Computed values

- NbNi5 (F-43m, no. 216): r2SCAN cell volume per atom 11.6 Å³/atom
- Y8InS4 (I4/m, no. 87): r2SCAN+rVV10 cell volume per atom 25.2 Å³/atom
- Ba0.25Sr0.75WO4 (I41/a, no. 88), random mixed crystal: r2SCAN cell volume per atom 15.2 Å³/atom
- hexagonal diamond elemental silicon (P63/mmc, no. 194): PBEsol cell volume per atom 20.0 Å³/atom [experimental value: Si (Fd-3m): volume 20.02 Å³/atom (diffraction)]